Computed values

According to r2SCAN+rVV10, triclinic C6H20CuN4O6 (P-1, no. 2) has a Weiss temperature of 0.22 K.
According to r2SCAN+U, rhombohedral Co2CrTi3(PO4)6 (R3, no. 146) has a depth of the other spin channel's band edge below the valence band maximum of 2.58 eV and an opposite-spin conduction band edge above the CBM of 0.19 eV.
At the DFT-r2SCAN level, ZnGeAsP (Cc) shows a stiffness matrix element C46 of -0.3 GPa.
At the B3PW91 level, CsCl-type RbI shows a computed minimum vertical band gap of 5.089 eV. In experiments on RbI (rocksalt, Fm-3m), the band gap is 6.1 eV.
According to r2SCAN+rVV10 with HSE06 band edges, corundum-type Al2O3 (01−12) covered by Au (111) has a Schottky barrier height for electrons of 4.73 eV. When Au on Al2O3 (amorphous) is measured, the Schottky barrier for electrons is 4.1 eV (ALD film on (100) Si, not crystallized, internal photoemission).
According to HSE06 with spin–orbit coupling, holes in orthorhombic SrPtO3 (Cmcm, no. 63) has a thermopower at 300 K for a doping level of 1e+18 cm⁻³ of 758 uV/K, a thermopower at 300 K for a doping level of 1e+19 cm⁻³ of 560 uV/K, a thermopower at 300 K for a doping level of 1e+20 cm⁻³ of 362 uV/K and a thermopower at 300 K for a doping level of 1e+21 cm⁻³ of 170 uV/K.
At the DFT-r2SCAN level, hexagonal Nb4AuInC2 (P-6m2, no. 187) shows a plasma frequency of 3.63 eV, a v_F,rms of 4.50 ×10⁵ m/s, an electrical resistivity times electron MFP of 18.3 ×10⁻¹⁶ Ω m², a minimum plasma frequency of 2.56 eV, a maximum plasma frequency of 4.06 eV and a ρλ product along the best axis of 14.3 ×10⁻¹⁶ Ω m².
At the r2SCAN+rVV10 with HSE06 band edges level, orthorhombic BaPbO3 (121) with a fcc Au (100) overlayer (remark: this method failed a lab check: a barrier's change between two metals on one substrate) shows a Schottky barrier height for electrons of -0.912 eV and a Schottky barrier height for holes of 1.43 eV.
According to r2SCAN+rVV10, monoclinic ordered Cs0.5K1.5InCl3 (C2/m, no. 12) has an average volume of cesium atoms by Bader partitioning of 37.6 Å³, an average volume of potassium atoms by Bader partitioning of 21.5 Å³, an average volume of indium atoms by Bader partitioning of 32.8 Å³ and an average volume of chlorine atoms by Bader partitioning of 37.3 Å³.
According to r2SCAN with HSE06 band edges, S replacing N in GaN (in the growth limit that most favours this defect) (remark: further charges may be stable) has an energy of formation for net charge 0 with the electron chemical potential at the VBM of 2.57 eV.
According to PBEsol+D3, cubic ordered Sr0.25Ca0.75O (Pm-3m, no. 221) has a G_VRH of 76.35 GPa, a Young's modulus E in the Hill approximation of 186.4 GPa, an elastic stiffness c11 of 230.0 GPa, an elastic stiffness c12 of 51.68 GPa and an elastic stiffness c44 of 68.83 GPa.
At the r2SCAN+U level, monoclinic Na2NiGaO4 (P2/m, no. 10) shows an average volume of sodium atoms by Bader partitioning of 7.5 Å³, an average volume of nickel atoms by Bader partitioning of 8.0 Å³, an average volume of gallium atoms by Bader partitioning of 7.1 Å³ and an average volume of oxygen atoms by Bader partitioning of 12.6 Å³.
According to DFT-r2SCAN, monoclinic SrTi(PO4)2 (C2/m, no. 12) has a stiffness matrix element C46 of -16.7 GPa.
According to r2SCAN+U, orthorhombic KVO(PO4) (Pna2_1, no. 33) has a number of electrons in occupied 3p states per K atom of 6.0, a centre of gravity of the occupied K 3p states with respect to the top of the valence band of -12.44 eV, a number of electrons in occupied 3d states per V atom of 2.9, a centre of gravity of the occupied V 3d states with respect to the top of the valence band of -3.54 eV, a number of electrons in occupied 3p states per P atom of 1.0 and a centre of gravity of the occupied P 3p states with respect to the top of the valence band of -6.22 eV.
At the vdW-DF-cx level, monoclinic HfSnPt2Se8 (P2/m, no. 10) (+2.4% uniaxial strain parallel to [100]) shows an E_strained − E_unstrained of 3.610 meV atom⁻¹ and an applied uniaxial stress (σ > 0 for tension) of 1.999 GPa.
According to r2SCAN+rVV10, hexagonal SrZn3Sb3 (P6_3/m, no. 176) has a CIELAB lightness of 64, a redness (a*) of -3, a yellowness (b*) of -11 and a CIE 1976 a,b chroma of 12.
According to DFT-r2SCAN, a neutral vacant B site in calcite-type AlBO3 has a change in net magnetic moment per vacancy of 3 μB.
At the DFT-r2SCAN level, tetragonal CuRu2O6(1 0 0) surface (P4_2/mnm, no. 136) (outermost layer 3 O, subsurface CuRu2) shows a specific surface energy of 1.1 J m⁻².
According to r2SCAN with HSE06's shift, a-Si–Se–S (22 at.% Si, 68 at.% Se and 10 at.% S) (remark: a learned potential made the glass; this method failed a lab check: Tauc gap, between like materials) has a computed Tauc optical gap of 1.882 eV.
At the DSH level, Cl substituting for O (site 3 of 6) in Ca7CuPt2O12 (C2) (1 in 24) shows a computed HOMO-LUMO gap of 3.950 eV, a total spin moment per cell of 1 μB and a largest local magnetic moment (spin contribution) of 0.859 μB.
According to DFT-r2SCAN, tetragonal Pd3CuAl2 (P4/mmm, no. 123) has a CIELAB lightness of 82, a redness (a*) of 1, a yellowness (b*) of 15 and a CIE 1976 a,b chroma of 15.
At the DFT-r2SCAN level, cubic Ba2ZnAmO6 (Fm-3m, no. 225) shows a largest sphere-integrated spin magnetisation of 3.24 μB.
According to r2SCAN shifted to the HSE06 gap with spin–orbit coupling, NaLiPb2Br6 (R3) has a refractive index at 589 nm (E ⊥ c) of 2.25 and a real part of the refractive index for E ∥ c at 589 nm of 2.20.
At the DFT-r2SCAN level, Zr3ZnC (Cmmm) shows a 4d-projected local density of states at the Fermi level per eV per zirconium atom of 0.73, a 3d-projected local density of states at the Fermi level per eV per zinc atom of 0.013 and a 2p-projected local density of states at the Fermi level per eV per carbon atom of 0.072.